hexagonal PdTe: calculated and measured properties

### Resistivity at 300 K
| source | value | notes |
|---|---|---|
| lab | 61.7 μΩ cm | NiAs-type hexagonal, single crystal, 300 K, four-probe resistivity |
| PBEsol with spin–orbit coupling | 27 μΩ cm | calculated |
| DFT-PBEsol | 21.67 μΩ cm | calculated |
| DFT-r2SCAN | 27.52 μΩ cm | calculated |
| the Boltzmann equation for a metal (on r²SCAN's electron-phonon coupling, with PBEsol's spin-orbit correction) | 34.49 μΩ cm | calculated |

### Debye temperature
| source | value | notes |
|---|---|---|
| lab | 213 K | NiAs-type hexagonal, single crystal, calorimetric, low-temperature specific heat |
| DFT (LDA) | 207.2 K | calculated |
| SevenNet-0 (machine-learned potential) | 104.5 K | calculated |
| DFT-r2SCAN | 177.3 K | calculated |
| MACE-MPA-0 (machine-learned potential) | 161.6 K | calculated |
| optB88-vdW | 184 K | calculated |
| PET-OMAD-S (machine-learned potential) | 197.1 K | calculated |
| DFT-PBEsol | 195.9 K | calculated |
| BEEF-vdW | 171.6 K | calculated |

### Heat capacity at 300 K
| source | value | notes |
|---|---|---|
| lab | 51.3 J/(mol K) | heat capacity, kotulskite, 298.15 K |
| lab | 12.23 cal/(mol K) | heat capacity, 298 K |
| lab | 12.261 cal/(mol K) | heat capacity, 298 K |
| DFT-PBEsol | 50.64 J/(K mol PdTe) | calculated |
| DFT-r2SCAN | 51.2 J/(K mol PdTe) | calculated |
| PET-OMAD-S (machine-learned potential) | 49.98 J/(K mol PdTe) | calculated |
| r²SCAN, quasi-harmonic to first order, at constant pressure, with the electrons' part, if any | 51.2 J/(K mol PdTe) | calculated |